Formula & Symmetry & System & Method & V/N [Å3/atom] & experiment \\
\hline
MgNb2Ni3 & P4/mmm & +0.8% biaxial strain in the (001) plane & r2SCAN meta-GGA & 14 & - \\
Au$_{2}$(SO$_{3}$)Se$_{3}$ & Pmma, #51 & - & r²SCAN+rVV10 & 23 & - \\
Ga$_{5}$Al$_{10}$Sb$_{8}$As$_{7}$ & C2, #5 & - & r²SCAN+rVV10 & 26 & - \\
TaTcSi & Ima2, #46 & - & r2SCAN meta-GGA & 15 & - \\
Sc$_{6}$CS$_{3}$ & P2$_{1}$/c, #14 & - & r2SCAN meta-GGA & 18 & - \\
wurtzite boron phosphide & - & - & PET-OMat-S (machine-learned potential) & 12 & BP (F-43m): volume 11.77 Å³/atom (diffraction) \\
Ti$_{4}$Ir$_{2}$Si$_{3}$Ge & Imma, #74 & - & PET-OMat-S (machine-learned potential) & 15 & - \\
LaScPtNiZn$_{4}$ & Amm2, #38 & - & DFT (PBEsol) & 17 & - \\